Computed values

When Au2 Mn1 Se4 Zr1 (Fmm2) is calculated with optPBE-vdW, the net magnetic moment μ is 0.00 μ_B/atom.
When Heusler Co2MnGe is calculated with LAK, the net magnetic moment μ is 1.31 μ_B/atom. As measured, Co2MnGe (Fm-3m) has a saturation moment per atom of 1.278 μB (saturation magnetisation).